Cu2Zn4GeSi (space group P-6m2) | r2SCAN+D3(BJ) | average volume per atom 14.3 A^3/atom
PuLiRbBr5 (space group C2/c, No. 15) | r2SCAN+U | average volume per atom 37.1 A^3/atom
Ga2BAs2Sb (space group Imm2, No. 44) | PET-OMat-S+D3(BJ) (machine-learned potential) | average volume per atom 21.1 A^3/atom
Pb2Sn2S3Te (space group Pmm2), -2.4% uniaxial strain along [100] | DFT (PBEsol) | average volume per atom 26.6 A^3/atom
KNi2O4 (space group P-1) | r2SCAN+U | average volume per atom 12.5 A^3/atom
TiTa3C2Ge2 (space group P3m1, No. 156) | HSEsol | average volume per atom 13.6 A^3/atom
FeOCl (space group Pmmn, No. 59) | r2SCAN+D4 | average volume per atom 16.3 A^3/atom; vs observed: volume = 16.47 Å³/atom (diffraction)
NbTa3N4 (space group Imm2, No. 44), ε_biax = +1% in the (010) plane | DFT (r2SCAN) | average volume per atom 11.0 A^3/atom
Ti2CrCoRh2Al2 (space group P-4m2) | DFT (r2SCAN) | average volume per atom 13.7 A^3/atom
Sn2Ba3N2 (space group P2_1/m, No. 11) | r2SCAN+rVV10 | average volume per atom 28.6 A^3/atom
Ni3Zn2SbO8 (space group R-3m, No. 166) | DFT (r2SCAN) | average volume per atom 10.7 A^3/atom
InTi2P (space group P6_3/mmc, No. 194) | DFT (r2SCAN) | average volume per atom 18.1 A^3/atom